We ran r²SCAN+U shifted to the HSE06 gap on CoPO4 (C2221) and found that its refractive index for 589 nm light polarised parallel to the a-axis is 1.91, its nb(589 nm) is 1.91 and its refractive index along the c axis at 589 nm is 1.93.
We ran r²SCAN+rVV10 on cubic Ag3HfTe4 (P-43m, cubic) (remark: the crystal is unstable) and found that its −ΔE_rxn for O2 uptake is 10.20 eV per molecule.
When Ga2VMoO6 (C2/c) is calculated with r²SCAN+U, the electric field gradient (EFG) Vzz at gallium nuclei is 5.47 ×10²¹ V/m², the electric field gradient asymmetry η at the gallium nucleus is 0.30, the unsigned quadrupole coupling constant (QCC) of Ga is 22.6 MHz, the frequency of the uppermost Ga NQR line is 11.5 MHz, the electric field gradient (EFG) Vzz at vanadium nuclei is -6.09 ×10²¹ V/m² and the electric field gradient asymmetry η at the vanadium nucleus is 0.06.
When tetragonal Mo2N is calculated with r²SCAN, the heat of formation is -0.32 eV per atom. When it is measured, the formation enthalpy is -81.9 kJ/mol (at 298 K, by combustion calorimetry).
We ran r²SCAN+U on cubic MgCoCr4O8 (F-43m, cubic) and found that its bulk/shear modulus ratio is 2.52, its vl is 7.84 km/s, its S-wave velocity VS is 4.00 km/s, its average speed of sound is 4.48 km/s, its TD is 611 K and its minimum lattice thermal conductivity κ_min is 1.9 W/m-K.
We ran r²SCAN + spin-orbit coupling on monoclinic Tl2Ca2USe6 (C2/m, monoclinic) and found that its band gap Eg including spin-orbit coupling (r2SCAN) is 0.77 eV.
When rhombohedral Nb2ZnAl3 (R-3m, rhombohedral) is calculated with LDA, the computed E_gap is 0.00 eV.
We ran r²SCAN on triclinic Na2BiS3 (P-1, triclinic) and found that its NN S–S separation is 2.12 Å, its Bi–S nearest-neighbor distance is 2.53 Å and its Na–S nearest-neighbor distance is 2.70 Å.